DFT results

hafnium triselenide [P2₁/m, No. 11] by r2SCAN+rVV10 => hole mass (along b) 0.30 m_e, hole mass (along a) 1.8 m_e, hole mass (normal to the ab plane) 3.4 m_e; vs measured: hole mass 1.17 m_e (along a, nano-ARPES)